With PBEsol+DMFT, we obtain for the (11-20) Ru<sub>3</sub>Ir<sub>3</sub>Co surface (R3m, no. 160) (4.0 Å film) a largest paramagnetic-state d-shell local moment at long times of 0.978 Bohr magnetons, a largest unscreened (instantaneous) d-shell local moment of 1.707 Bohr magnetons and a quasiparticle mass enhancement of 1.590.

Calculations on C<sub>10</sub>H<sub>7</sub>Cl<sub>2</sub>NO (P-1, no. 2) with r²SCAN+rVV10 yield a number of 2p electrons per nitrogen atom in filled states of 3.5, a band center ε_2p − E<sub>VBM</sub> of occupied N states of -3.99 eV, a number of 3p electrons per chlorine atom in filled states of 5.1 and a band center ε_3p − E<sub>VBM</sub> of occupied Cl states of -3.72 eV.

Calculations on the (100) AgCu<sub>2</sub>Al surface (Pmmn, no. 59) (6.4 Å film) with r²SCAN+rVV10 yield a surface energy of 1.5 J m-2.

Calculations on Rb2Np2O7 (Imma) with r²SCAN+U yield a theoretical band gap E<sub>g</sub> of 2.2 eV.

Calculations on ScTi<sub>3</sub>C<sub>3</sub>N (R3m, no. 160) with r2SCAN yield a formation energy per atom of -1.2 eV atom⁻¹.

Calculations on Rh(111) on Sc2Si2O7(111) (thortveitite structure) with r²SCAN+rVV10 yield a film–substrate separation of 2.03 Å.

Calculations on HfRhIrIn (F-43m) with r2SCAN yield an electronic density of states at the Fermi level N(E<sub>F</sub>) of 0.71 per eV per atom.

With HSE06+D3(BJ), we obtain for tetragonal BiOBr (P4/nmm, no. 129) a theoretical band gap E<sub>g</sub> of 3.0 eV. Experimentally, it has a band gap of 2.8 eV (matlockite (PbFCl type), approximate).

With r²SCAN+rVV10, we obtain for Ba<sub>3</sub>Si<sub>2</sub>Te<sub>2</sub> (P2/c, no. 13) a V/N of 40 Å³/atom.

Calculations on CaCrP<sub>2</sub>O<sub>7</sub> (P2<sub>1</sub>/c, no. 14) with PBEsol+U (remark: without LO-TO splitting) yield a maximum zone-center phonon frequency (no LO-TO splitting) of 1169 1/cm.

Calculations on AgPS<sub>2</sub> (C2/c, no. 15) with r2SCAN yield an energy above the ground-state hull of 80 meV/atom, a crystal binding energy relative to isolated atoms of 3.21 eV atom⁻¹ and a mass per unit volume of 3.78 g/cc.

With PBEsol, we obtain for W<sub>6</sub>PtRh (P4/mmm, no. 123) (at 4.5 GPa) a N(E) within ~0.2 eV of E<sub>F</sub> of 0.866 states/eV per atom.

With r2SCAN, we obtain for V<sub>2</sub>IrC (R3m, no. 160) (+0.5% uniaxial strain along [11-20]) (remark: without LO-TO splitting) a maximum zone-center phonon frequency (no LO-TO splitting) of 735 1/cm.

Calculations on Ca<sub>2</sub>NiIrZn (Imm2, no. 44) with r2SCAN yield a C<sub>11</sub> of 140 GPa, a C<sub>12</sub> of 39.8 GPa, a C<sub>13</sub> of 82.7 GPa, a C<sub>22</sub> of 115 GPa, a C<sub>23</sub> of 51.0 GPa and a C<sub>33</sub> of 134 GPa.

With r2SCAN, we obtain for a V<sub>La</sub><sup>×</sup> center in LaNi<sub>2</sub>Si (R-3m, no. 166) (La-rich) a formation energy before geometry optimization of 3.70 eV and a ΔM<sub>net</sub> of 0.0 Bohr magnetons.

Calculations on Ba6IrP (P-31m) with r²SCAN+rVV10 yield a magnetic moment at the Ir site of 0.04 Bohr magnetons.

Calculations on Ca2MgBiN (P4/mmm) with r2SCAN yield an absorptive part of the interband relative permittivity at 0.5 eV of 4.4, an absorptive part of the interband relative permittivity at 0.75 eV of 4.2, an absorptive part of the interband relative permittivity at 1 eV of 3.8, an absorptive part of the interband relative permittivity at 1.25 eV of 3.5, an absorptive part of the interband relative permittivity at 1.5 eV of 3.6 and an absorptive part of the interband relative permittivity at 2 eV of 3.9.

Calculations on Pt5B2 (C2/c) with r2SCAN yield an absorptive part of the interband relative permittivity at 0.5 eV of 95, an absorptive part of the interband relative permittivity at 0.75 eV of 71, an absorptive part of the interband relative permittivity at 1 eV of 46, an absorptive part of the interband relative permittivity at 1.25 eV of 33, an absorptive part of the interband relative permittivity at 1.5 eV of 28 and an absorptive part of the interband relative permittivity at 2 eV of 19.

Calculations on paratellurite (TeO<sub>2</sub>) with r2SCAN yield a C<sub>11</sub> of 51.8 GPa, a C<sub>12</sub> of 47.2 GPa, a C<sub>13</sub> of 18.3 GPa, a C<sub>33</sub> of 89.8 GPa, a C<sub>44</sub> of 26.4 GPa and a C<sub>66</sub> of 60.6 GPa. Experiment gives TeO2 (P41212) a C11 of 55.7 GPa (single crystal), a C12 of 48.6 GPa (paratellurite, 298 K), a C13 of 24.7 GPa (single crystal, resonant ultrasound down to 10 K), a C33 of 108.5 GPa, a C44 of 27 GPa (paratellurite, single crystal, 293 K) and a C66 of 66 GPa (tetragonal, single crystal).

With r²SCAN+rVV10, we obtain for MoZr<sub>2</sub>Se<sub>3</sub>Te<sub>3</sub> (P3m1, no. 156) a V/N of 26 Å³/atom.

With r2SCAN, we obtain for La<sub>2</sub>Cu<sub>3</sub>Zn (Fmmm, no. 69) an optical reflectivity R at 450 nm of 42 %, an optical reflectivity R at 550 nm of 65 %, an optical reflectivity R at 633 nm of 78 % and an optical reflectivity R at 650 nm of 80 %.

Calculations on Ti<sub>2</sub>MoNi<sub>9</sub> (P4/mmm, no. 123) with r2SCAN yield an absorptive part of the interband relative permittivity at 0.5 eV of 45, an absorptive part of the interband relative permittivity at 0.75 eV of 28, an absorptive part of the interband relative permittivity at 1 eV of 34, an absorptive part of the interband relative permittivity at 1.25 eV of 44, an absorptive part of the interband relative permittivity at 1.5 eV of 46 and an absorptive part of the interband relative permittivity at 2 eV of 51.

Calculations on Sr4Cu3Au (Pmm2) with r2SCAN yield a formation energy per atom of -0.2 eV atom⁻¹.

Calculations on Li4SrBi2 (R-3m) with rev-vdW-DF2 yield a theoretical minimum direct energy gap of 0.940 eV.

Calculations on thenardite (Na<sub>2</sub>SO<sub>4</sub>) (Fddd, no. 70) with HSE06 with spin-orbit coupling yield an E<sub>g</sub>,dir − E<sub>g</sub> (HSE06+SOC) of 0.03 eV and a decrease in the HSE06 bandgap on including SOC of 0.00 eV.

Calculations on NiAs-type AlAs (+2% biaxial strain in the (0001) plane, other dimensions held) with HSE06 yield a theoretical band gap E<sub>g</sub> of 0.0 eV. In experiments on unstrained AlAs (phase not stated), the band gap is 2.24 eV (4.2 K, indirect).

Calculations on TiPt<sub>5</sub>P (P4/mmm, no. 123) with r2SCAN yield a modulus of the Ti atomic spin moment with SO coupling of 0.24 Bohr magnetons.

Calculations on Ba<sub>2</sub>NiO<sub>4</sub> (I4/mmm, no. 139) with r²SCAN+U yield a V/N of 15 Å³/atom.

With r²SCAN+rVV10 shifted to the HSE06 gap, we obtain for TlPaOBr4 (C2/m) a refractive index extrapolated to infinite wavelength of 2.05, an electronic contribution to the dielectric constant of 4.19, a RI at 589 nm of 2.12, a long-wavelength Δn of 0.132, a birefringence (λ = 589 nm) of 0.162 and an Abbe number V<sub>d</sub> of 19.

With PBEsol+SOC, we obtain for KLu<sub>2</sub>FeO<sub>6</sub> (R-3, no. 148) a total magnetic moment per atom of 0.3 Bohr magnetons per atom.

With r2SCAN, we obtain for HgV2O6 (Pbca) a C<sub>11</sub> of 199 GPa, a C<sub>12</sub> of 96.0 GPa, a C<sub>13</sub> of 59.0 GPa, a C<sub>22</sub> of 185 GPa, a C<sub>23</sub> of 88.3 GPa and a C<sub>33</sub> of 110 GPa.

With PBEsol, we obtain for WZn<sub>7</sub> (Fm-3m, no. 225) a VRH Poisson's ratio of 0.313, an isotropic aggregate V<sub>P</sub> of 4.589 km/s, a transverse wave speed c<sub>T</sub> in a polycrystalline solid of 2.393 km/s and a Debye temperature derived from elastic moduli of 329.9 K.